Pb2ThKrO4 (P4/mmm)
functional: r2SCAN+rVV10
density: 7.64 g/cm³
cohesive energy: 5.20 eV/atom

CaF2 (Fm-3m), +3% equibiaxial strain in (001)
functional: PET-OMat-S (machine-learned potential)
energy relative to the unstrained cell: 13.06 meV/atom
mean in-plane stress, positive in tension: 4.787 GPa

rutile (TiO2), (110) face, t_film = 9.6 Å
functional: DFT-PBEsol
surface ionization energy: 7.42 eV
measured: surface ionisation energy 8 eV ((110) face)

CaCuSi (P-6m2)
functional: r2SCAN with the coupling to phonons
Sommerfeld coefficient γ in r2SCAN: 4.42 mJ/(mol K²)

Ni2MoO4 (Cmmm)
functional: r2SCAN+U
formation energy: -1.40 eV per atom

RbPN2 (I-42d)
functional: r2SCAN+rVV10
density: 4.62 g/cm³
energy above competing phases: -18 meV/atom
cohesive energy: 4.20 eV/atom

Co9Pt (Amm2)
functional: DFT (r2SCAN)
density: 10.75 g/cm³
cohesive energy: 4.83 eV/atom
states at Fermi level: 0.74 per eV per atom

TiMn2Fe4Al4Si2 (Immm)
functional: DFT (r2SCAN)
density: 5.34 g/cm³
cohesive energy: 4.45 eV/atom
states at Fermi level: 0.425 per eV per atom